DFT results

Task: estimate the hybrid DFT (HSE06) result for triclinic SrY2Si3O10 in P-1.
Answer: computed minimum direct band gap 6.95 eV and computed band gap including spin-orbit coupling 6.82 eV

Q: What does hybrid DFT (HSE06) give for monoclinic Bi7O5F11 in C2 (at the r2SCAN geometry) (remark: it relaxed far from the starting structure)?
A: The computed minimum direct band gap is 5.31 eV.
Experiment gives Bi7O5F11 (C2) a band gap of 4.05 eV (UV-vis diffuse reflectance).

Task: estimate the hybrid DFT (HSE06) result for rhombohedral B6C in R-3m.
Answer: computed minimum direct band gap 0.17 eV, computed band gap including spin-orbit coupling 0.13 eV and computed smallest same-k valence-to-conduction gap with SOC 0.17 eV

Q: What does hybrid DFT (HSE06) give for Ag3InBr2F6 in C2/m?
A: The computed minimum direct band gap is 0.43 eV.

Q: What does hybrid DFT (HSE06) give for monoclinic C14H19N3 in P21?
A: The computed minimum direct band gap is 4.38 eV and the computed band gap including spin-orbit coupling is 4.30 eV.

Task: estimate the hybrid DFT (HSE06) result for Na2YMnO4 in C2/c.
Answer: computed minimum direct band gap 3.90 eV

Task: estimate the hybrid DFT (HSE06) result for Li2BeGeO4 in I-4.
Answer: computed minimum direct band gap 6.56 eV

Task: estimate the GW (G0W0@r2SCAN) result for BaSr4Au2O8 in I4/mmm.
Answer: computed minimum direct band gap 3.35 eV, quasi-particle pole strength at the valence band top 0.76, renormalisation factor Z at the conduction-band minimum 0.81, computed band gap including spin-orbit coupling 3.31 eV and computed smallest same-k valence-to-conduction gap with SOC 3.31 eV

Task: estimate the hybrid DFT (HSE06) result for hexagonal NbSeS in P63mc.
Answer: computed minimum direct band gap 0.64 eV

Q: What does hybrid DFT (HSE06) give for orthorhombic BaZrTe3 in Pnma?
A: The computed minimum direct band gap is 0.29 eV.

Q: What does r2SCAN+U give for triclinic Mg2CrNb2O8 in P-1?
A: The computed minimum direct band gap is 1.04 eV.

Q: What does hybrid DFT (HSE06) give for BaRuO3 in P3m1?
A: The computed minimum direct band gap is 1.68 eV.

Q: What does hybrid DFT (HSE06) give for monoclinic K2PaV2O7 in C2/m?
A: The computed minimum direct band gap is 1.21 eV and the computed band gap including spin-orbit coupling is 1.03 eV.

Task: estimate the hybrid DFT (HSE06) result for trigonal Mo2TeSe3 in P3m1.
Answer: computed minimum direct band gap 1.34 eV and computed band gap including spin-orbit coupling 1.05 eV
Experiment gives Mo2TeSe3 (alloy, P63/mmc) an optical gap of 1.42 eV (1 layer, photoluminescence peak).

Q: What does hybrid DFT (HSE06) give for monoclinic InAl2As3 in Cc?
A: The computed minimum direct band gap is 2.04 eV.

Q: What does hybrid DFT (HSE06) give for monoclinic C16H14BrNO4 in P21?
A: The computed minimum direct band gap is 4.80 eV and the computed band gap including spin-orbit coupling is 4.80 eV.

Q: What does hybrid DFT (HSE06) give for defect chalcopyrite ZnGa2Se4 in I-4?
A: The computed minimum direct band gap is 2.57 eV and the computed band gap including spin-orbit coupling is 2.42 eV.
Experimentally, it has a band gap of 2.2 eV (defect chalcopyrite, 298 K, approximate).

Q: What does hybrid DFT (HSE06) give for cubic SnSi2N4 in Fd-3m?
A: The computed minimum direct band gap is 4.00 eV.

Q: What does DFT (r2SCAN) give for tetragonal Ba2RuO5 in I4mm?
A: The computed minimum direct band gap is 0.84 eV.

Task: estimate the hybrid DFT (HSE06) result for rhombohedral Bi2Ge2Te5 in R3m.
Answer: computed minimum direct band gap 0.55 eV and computed band gap including spin-orbit coupling 0.00 eV

Q: What does hybrid DFT (HSE06) give for cubic NaYRuH6 in F-43m?
A: The computed minimum direct band gap is 4.00 eV and the computed band gap including spin-orbit coupling is 3.87 eV.

Task: estimate the hybrid DFT (HSE06) result for triclinic C12H8S4 in P-1.
Answer: computed minimum direct band gap 3.26 eV and computed band gap including spin-orbit coupling 3.18 eV

Q: What does hybrid DFT (HSE06) give for monoclinic Li2Mn3PuS6 in C2/m?
A: The computed minimum direct band gap is 1.22 eV.

Q: What does hybrid DFT (HSE06) give for rhombohedral NaPb2PuO6 in R3?
A: The computed minimum direct band gap is 2.44 eV.